Computed values

Formula & Symmetry & Case & Functional & Result & experiment \\
\hline
trigonal AlBPSb & P3m1, no. 156 & - & rSCAN & m_e* 0.27 mₑ & - \\
orthorhombic CuCsO₂ & Cmcm, no. 63 & - & r²SCAN & volume per atom 22 Å³/atom & volume 21.59 Å³/atom (diffraction) \\
elpasolite Rb2NaYF6 & Fm-3m & - & r²SCAN & ρ_calc 3.84 g/cc; formation energy with respect to competing phases 2 meV atom⁻¹; cohesive energy per atom 4.77 eV/atom & - \\
hexagonal-diamond Ge & P6₃/mmc, no. 194 & at 6 GPa & PET-OMAD-S (machine-learned potential) & modulus of rigidity (Hill average) 44.53 GPa; polycrystalline Young's modulus (Hill) 114.7 GPa; C11 153.3 GPa; C12 62.20 GPa; C13 51.08 GPa; C33 175.8 GPa & Ge (Fd-3m) at ambient pressure: shear modulus 54.6 GPa, Young's modulus 131.1 GPa (298 K) \\